| Compound | Symmetry | Theory | Remark | Result | lab value |
|---|---|---|---|---|---|
| Zn2Fe(PO4)2 | P-1 | r2SCAN+U | - | vibrational entropy (50 K) 18 J/(mol K); vibrational entropy (100 K) 65 J/(mol K); vibrational entropy (200 K) 160 J/(mol K); vibrational entropy (298 K) 239 J/(mol K); vibrational entropy (600 K) 417 J/(mol K); vibrational entropy (1000 K) 569 J/(mol K) | - |
| AuRu$_{4}$Ti$_{5}$ | P4/mmm | r2SCAN | - | energy above hull 47 meV/atom; cohesive energy 5.92 eV/atom; states at Fermi level 0.46 per eV per atom; unenhanced Sommerfeld coefficient 10.9 mJ/(mol K²); density 9.33 g/cm³; formation energy with spin-orbit coupling -0.725 eV/atom | - |
| Li$_{4}$Be$_{3}$P$_{3}$O$_{12}$Br | P$\bar{4}$3n | r2SCAN | - | vibrational entropy (50 K) 16 J/(mol K); vibrational entropy (100 K) 67 J/(mol K); vibrational entropy (200 K) 189 J/(mol K); vibrational entropy (298 K) 310 J/(mol K); vibrational entropy (600 K) 607 J/(mol K); vibrational entropy (1000 K) 872 J/(mol K) | - |
| SnHoLi | P6$_{3}$mc | r2SCAN | 4f levels left out | energy above hull 0.0 meV/atom; states at Fermi level 0.18 per eV per atom; unenhanced Sommerfeld coefficient 1.23 mJ/(mol K²); density 7.08 g/cm³; formation energy with spin-orbit coupling -0.743 eV/atom | - |
| Fe$_{6}$GeSi | P4/mmm | r2SCAN | - | vibrational entropy (50 K) 16.0 J/(mol K); vibrational entropy (100 K) 60.0 J/(mol K); vibrational entropy (200 K) 152.8 J/(mol K); vibrational entropy (298 K) 221.6 J/(mol K); vibrational entropy (600 K) 354.4 J/(mol K); vibrational entropy (1000 K) 454.4 J/(mol K) | - |
| InRu$_{2}$La$_{4}$ | P1 | r2SCAN | - | energy above hull 69 meV/atom; cohesive energy 4.75 eV/atom; states at Fermi level 0.71 per eV per atom; unenhanced Sommerfeld coefficient 11.76 mJ/(mol K²); density 7.08 g/cm³ | - |
| Cr$_{2}$W$_{3}$V | P4/mmm | r2SCAN | - | energy above hull 119 meV/atom; cohesive energy 5.87 eV/atom; states at Fermi level 0.53 per eV per atom; unenhanced Sommerfeld coefficient 7.50 mJ/(mol K²); density 14.05 g/cm³; formation energy with spin-orbit coupling 0.066 eV/atom | - |
| calciotantite (Ta$_{4}$CaO$_{11}$) | - | r2SCAN | - | volume at 300 K 12.97 Å³/atom; density at 300 K 7.52 g/cm³; static bulk modulus 189 GPa; bulk modulus at 0 K 187 GPa; bulk modulus at 300 K 186 GPa; heat capacity at constant pressure at 300 K 302 J/(mol K) | volume = 12.81 Å³/atom (diffraction), density = 7.6 g/cm³ (X-ray density) |
| GaZn$_{2}$NiBa | P4/mmm | r2SCAN | - | energy above hull 75 meV/atom; cohesive energy 2.77 eV/atom; states at Fermi level 0.53 per eV per atom; unenhanced Sommerfeld coefficient 6.25 mJ/(mol K²); density 6.29 g/cm³ | - |
| Ru$_{3}$Ta | P6$_{3}$/mmc | PBEsol+DMFT | - | electronic heat capacity coefficient γ 14.284 mJ/(mol K²) | - |
| GaInMnF$_{6}$ | P312 | r2SCAN+U | - | isochoric heat capacity (50 K) 59.4 J/(mol K); isochoric heat capacity (100 K) 108.0 J/(mol K); isochoric heat capacity (200 K) 169.2 J/(mol K); isochoric heat capacity (298 K) 194.4 J/(mol K); isochoric heat capacity (600 K) 216.0 J/(mol K); isochoric heat capacity (1000 K) 221.4 J/(mol K) | - |
| Ga$_{3}$PtCe | I4mm | r2SCAN | - | energy above hull 6 meV/atom; cohesive energy 4.50 eV/atom; states at Fermi level 0.63 per eV per atom; unenhanced Sommerfeld coefficient 7.40 mJ/(mol K²); density 9.21 g/cm³; formation energy with spin-orbit coupling -0.863 eV/atom | - |
| EuOHBr | C2/m | r2SCAN | - | isochoric heat capacity (50 K) 32.4 J/(mol K); isochoric heat capacity (100 K) 51.2 J/(mol K); isochoric heat capacity (200 K) 70.4 J/(mol K); isochoric heat capacity (298 K) 79.2 J/(mol K); isochoric heat capacity (600 K) 88.0 J/(mol K); isochoric heat capacity (1000 K) 91.2 J/(mol K) | - |
| Nb$_{3}$HfCN$_{3}$ | Pm$\bar{3}$m | PBEsol+DMFT | - | electronic heat capacity coefficient γ 10.432 mJ/(mol K²) | - |
| GaSiPS | P3m1 | r2SCAN+rVV10 | - | isochoric heat capacity (50 K) 16.8 J/(mol K); isochoric heat capacity (100 K) 40.4 J/(mol K); isochoric heat capacity (200 K) 71.6 J/(mol K); isochoric heat capacity (298 K) 84.4 J/(mol K); isochoric heat capacity (600 K) 95.6 J/(mol K); isochoric heat capacity (1000 K) 98.0 J/(mol K) | - |
| PtRh | I4$_{1}$/amd | r2SCAN | - | energy above hull 0.0 meV/atom; cohesive energy 5.59 eV/atom; states at Fermi level 1.57 per eV per atom; unenhanced Sommerfeld coefficient 7.40 mJ/(mol K²); density 17.07 g/cm³; formation energy with spin-orbit coupling -0.036 eV/atom | - |